When CeCoGeH (P4/nmm) (-0.8% biaxial strain in the (110) plane) is calculated with DFT (r2SCAN), the volume per atom is 14.5 A^3/atom. Experiment gives unstrained CeCoGeH (P4/nmm) a volume of 15.78 Å³/atom (diffraction).

When AgRuF7 (P21/c) is calculated with r2SCAN shifted to the HSE06 gap, the calculated absorption onset relative to the band gap is 0.00 eV, the direct absorption edge (α = 10 μm⁻¹) is 2.68 eV, the direct absorption coefficient at 589 nm is 0.00 per μm and the photovoltaic efficiency limit of a 0.5 μm film from direct optical transitions is 9.2 %.

We ran DFT (r2SCAN) on La4SiO8 (Pnma) and found that its V_zz at the Si nucleus is 1.09 ×10²¹ V/m² and its asymmetry parameter of the electric field gradient at Si is 0.17.

We ran DFT (r2SCAN) on SrPtTeO6 (P312, no. 149) and found that its m_h* (ab plane) is 6.5 m_0 and its hole effective mass along the c axis is 4.1 m_0.

When C10H6Br2Cl4CuN2 (C2/c, no. 15) is calculated with r2SCAN+rVV10, the average Bader volume of Cu is 12.2 Å^3, the average Bader volume of C is 10.0 Å^3, the average Bader volume of N is 12.2 Å^3, the average Bader volume of H is 5.9 Å^3, the average Bader volume of Br is 35.3 Å^3 and the average Bader volume of Cl is 30.7 Å^3.

When Hf2S (P6_3/mmc, no. 194) is calculated with PBEsol + spin-orbit coupling, the plasma frequency is 3.1 eV, the Fermi velocity v_F (rms) is 0.38 ×10⁶ m/s, the ω_log is 15 meV, the Allen–Dynes root-mean-square phonon frequency ω_2 is 20 meV, the λ⟨(ħω)²⟩ is 130 meV² and the phonon energy ħω where cumulative λ(ω) reaches λ/2 is 14 meV.

We ran DFT (r2SCAN) on ScCo3Ru3P4 (P-6m2, no. 187) and found that its ρλ along the worst axis is 60.6 ×10⁻¹⁶ Ω m².

When Sr7Pa4ZrF44 (P1, no. 1) is calculated with hybrid DFT (HSE06), the calculated bandgap is 3.77 eV.

When Y2Bi4S9 (P-3c1, no. 165) (300 K) is calculated with r2SCAN+rVV10, the lattice thermal conductivity is 1.6 W m-1 K-1, the k_L (no isotope scattering) is 1.6 W m-1 K-1, the lattice thermal conductivity of a polycrystal with 100 nm grains is 1.1 W m-1 K-1, the thermal diffusivity of the lattice is 1.1 mm²/s, the C_V/V is 1.47 MJ/(m³ K) and the heat-capacity-weighted phonon–phonon linewidth in per cent of frequency is 4.0.

When Hf2MnIn (P4/mmm) is calculated with PET-OMat-S (machine-learned potential), the incompressibility is 109 GPa.

We ran hybrid DFT (HSE06) on Ca2MgSbAs (Cmc2_1, no. 36) and found that its ε_inf is 8.28, its refractive index is 2.88, its double refraction is 0.018, its sub-bandgap reflectance is 0.235 and its clamped-ion polarisability is 23.3 Å³ per formula unit.

We ran DFT (r2SCAN) on crystalline Ir3Hf on amorphous ZrO2 with 2 O/nm² between them (remark: a learned potential made the glass) and found that its vacuum work function of the electrode cleaved from the insulator is 4.786 eV and its unrelaxed W_sep is 3.839 J/m2.

When BaAgAsSe3 (P21/m) is calculated with DFT (r2SCAN), the density is 5.912 g/cm^3, the mean nearest-neighbour (NN) spacing is 2.716 Å, the a-axis lattice constant is 7.906 Å, the b lattice parameter is 4.195 Å, the lattice constant c is 9.996 Å and the β angle of the conventional unit cell is 109.3 deg.

We ran r2SCAN with independent particles and HSE06's gap, where absorption reaches 1 per μm on InS9 (R-3) (gap: HSE06, wavelength: 589, thickness: 500) (remark: by direct transitions alone, 0.26 eV above the indirect gap) and found that its photon energy at which the absorption coefficient reaches 1 μm⁻¹ is 1.59 eV.

When Ag2Mn3(P2O7)2 (P-1, no. 2) is calculated with r2SCAN+U, the Néel temperature T_N is 9.9 K, the mean-field ordering temperature is 15 K, the Curie-Weiss temperature θ_CW is -5.2 K, the magnon energy bandwidth is 2.2 meV, the spin-wave velocity v_sw (maximum) is 0.61 km/s and the magnon velocity (minimum) is 0.17 km/s.

We ran r2SCAN+U on Li3V2(HPO4)2(PO4)2 (P1, no. 1) and found that its effective hole mass along a direction tilted 4° from the normal to the b–c plane is 7.6 m_0 and its effective hole mass along a direction 9 degrees from the crystallographic b axis is 20 m_0.

We ran the study of a defect in HSE06 (with r2SCAN's lattice and size correction) on boron on the carbon site in AlSi2C2N (P3m1, no. 156) and found that its HSE06 donor ionization energy is 2.74 eV, its defect acceptor charge transition level (CTL) relative to E_V from the HSE06 hybrid functional is 1.04 eV and its HSE06 trap depth of the deepest defect level, relative to the nearest band edge is 1.04 eV.

We ran r2SCAN+U on CaLaMnCrO6 (Pc, no. 7) and found that its per-atom electron population of the occupied La(5d) states is 1.2, its centre of gravity of the occupied La 5d states with respect to the top of the valence band is -3.65 eV, its per-atom electron population of the occupied La(4f) states is 0.2, its centre of gravity of the occupied La 4f states with respect to the top of the valence band is -2.57 eV, its per-atom electron population of the occupied Mn(3d) states is 4.8 and its centre of gravity of the occupied Mn 3d states with respect to the top of the valence band is -4.72 eV.

We ran the study of doping limits (r2SCAN, against HSE06's band edges) on cubic Hf3N4 (I-43d, no. 220) and found that its n-type Fermi-level pinning position below the conduction band edge is 0.30 eV and its p-type dopability limit above the valence band edge is 0.07 eV.

We ran r2SCAN+rVV10 on RbScSnBr6 (P312) and found that its ab-plane effective electron mass is 37 m_0 and its electron effective mass m_e* along the c direction is 30 m_0.

When In3Ga2P3As2 (Imm2) (-1% biaxial strain in the (001) plane) is calculated with MACE-MPA-0+D3(BJ) (machine-learned potential), the volume per atom is 24.5 A^3/atom.

When electrons in Ag6Mo2O7ClF3 (P3m1) is calculated with HSE06 + spin-orbit coupling, the thermopower S with 1e+18 carriers/cm³ at 300 K is -486 μV/K, the thermopower S with 1e+19 carriers/cm³ at 300 K is -291 μV/K, the thermopower S with 1e+20 carriers/cm³ at 300 K is -119 μV/K and the thermopower S with 1e+21 carriers/cm³ at 300 K is -22 μV/K.

When BaZn2O3 (Immm, no. 71) is calculated with DFT (PBEsol), the CBM effective mass is 0.29 m_0.

We ran DFT (r2SCAN) on CaInSn2 (P4/mmm, no. 123) and found that its E_f is -0.38 eV atom⁻¹.

When BaAg2In2 (I4/mmm) is calculated with DFT (r2SCAN), the wavelength of the reflectance dip is 580 nm and the reflectance at the dip is 58 %.

We ran DFT (r2SCAN) on Zr2Nb2Rh (I4/mmm, no. 139) and found that its superconducting gap Δ is 0.70 meV, its relative width of the superconducting gap distribution is 60 %, its London magnetic penetration depth is 55 nm, its coherence length is 71 nm, its electronic heat capacity coefficient renormalised by electron-phonon coupling is 19 mJ/(K² mol of formula units) and its spin-summed Fermi-level DOS is 0.96 per eV per atom.

When Mn4Co3Ni (P4/mmm, no. 123) is calculated with MACE-MPA-0 (machine-learned potential), the minimum optical phonon frequency ω_min at the Γ point (imaginary modes negative) is 110.9 cm^-1.

When GeSi7 (P-4m2, no. 115) ((001) biaxial strain, ε = +1.5%) is calculated with hybrid DFT (HSE06), the calculated lowest direct bandgap is 1.030 eV.

We ran DFT (r2SCAN) on ZrTa5Mo6 (Immm, no. 71) (remark: metallic, and in good metals electrons carry most of the heat) and found that its B/G ratio is 3.55, its longitudinal sound velocity is 4.87 km/s, its transverse speed of sound is 2.20 km/s, its Debye-averaged speed of sound is 2.48 km/s, its Debye characteristic temperature is 288 K and its κ_ph,min is 0.78 W m-1 K-1.

We ran DFT (r2SCAN) on CaZn3S4 (P-421m) and found that its volume per atom is 20.7 A^3/atom.

When RaB12H12 (P31c) is calculated with DFT (r2SCAN), the E(VB) − E(VB−1) is 0.00 eV.

When SrAmVO4 (I4mm, no. 107) is calculated with r2SCAN+U, the average Bader volume of Sr is 15.7 Å^3, the average Bader volume of Am is 18.5 Å^3, the average Bader volume of V is 7.1 Å^3 and the average Bader volume of O is 12.6 Å^3.